In the gas phase, gallium has an electron affinity of 0.30 eV as a free atom. In the gas phase, germanium has an electron affinity of 1.23 eV as a free atom.